Gold (Au)
Electron affinity: 2.31 eV

Mercury (Hg)
Electron affinity: no stable anion

Thallium (Tl)
Electron affinity: 0.32 eV

Lead (Pb)
Electron affinity: 0.36 eV